DFT results

| crystal | space group | system | method | V/N [A^3/atom] | expt. |
|---|---|---|---|---|---|
| MoN | Pm-3m | - | r²SCAN | 11 | MoN (P63mc): volume = 10.01 Å³/atom (diffraction) |
| tetragonal InScSe₂ | #123 | - | optPBE-vdW | 24 | - |
| orthorhombic Cl₄LiMnNa | #74 | - | r²SCAN+U | 22 | - |
| cubic CdTe | - | uniaxially strained by +4.5% along [110] | DFT-LDA | 34 | unstrained CdTe (F-43m): volume = 34.01 Å³/atom (diffraction) |
| Ba3PdAu | C2/m | - | r²SCAN | 36 | - |
| triclinic C₂₀H₁₀Cl₂N₂O₂ | #2 | - | r²SCAN+rVV10 | 10 | volume = 10.48 Å³/atom (300 K, diffraction) |
| Ga3Al2As3PSb | C2 | - | GGA-PBEsol | 23 | - |
| hexagonal Ni₇Ta | #187 | - | GGA-PBEsol | 11 | - |
| monoclinic Ba₂NbO₆Sr | #12 | - | r²SCAN | 16 | - |
| tetragonal BaCaO₂ | #123 | - | GGA-PBEsol | 18 | - |
| Ge3Si4 | R3m | - | GGA-PBEsol | 21 | - |
| tetragonal Nb₂Pt | #140 | ε_biax = +1.6% in the (001) plane | r²SCAN | 18 | - |
| orthorhombic O₁₁Sr₄Ti₄ | #38 | - | r²SCAN+U | 13 | - |
| tetragonal CoSiZr | #129 | - | HSE12s | 15 | - |
| Y4N2S3 | Pnnm | - | r²SCAN | 20 | - |
| CuNb2Te4 | P21/m | - | r²SCAN+rVV10 | 25 | - |
| orthorhombic Nb₅Sn | #65 | - | HSE | 18 | - |
| rhombohedral Ca₆Eu | #148 | ε_biax = +2.4% in the (0001) plane | PET-OMat-S (machine-learned potential) | 44 | - |
| Ir5Si3 | P4/nmm | - | r²SCAN | 14 | - |
| tetragonal Ga₅IrY | #123 | - | GGA-PBEsol | 18 | - |
| La2OsRu2Ni | C2/m | - | r²SCAN | 18 | - |
| hexagonal Au₂CuSc₃Zn₃ | #189 | - | r²SCAN | 17 | - |
| rhombohedral NiO₆PoRa₂ | #166 | - | r²SCAN+U | 15 | - |
| tetragonal Am₂O₇Ra₃ | #139 | - | r²SCAN | 19 | - |
| Sn4S3Te | Amm2 | - | GGA-PBEsol | 26 | - |
| trigonal In₂Ni₂Zn | #164 | - | r²SCAN | 16 | - |
| monoclinic Au₂BaBiSn | #11 | - | r²SCAN+rVV10 | 27 | - |
| tetragonal AlMo | #123 | - | HSEsol | 15 | - |
| Zr2TaB2 | P4/mbm | no spin | r²SCAN | 14 | - |
| rhombohedral CuGaLaNi | #160 | uniaxially strained by -3% along [11̄00] | HSE | 19 | - |
| orthorhombic CCrMn₂ | #63 | - | MACE-MPA-0 (machine-learned potential) | 9 | - |
| monoclinic AsClI₂MgZn₂ | #6 | - | GGA-PBEsol | 29 | - |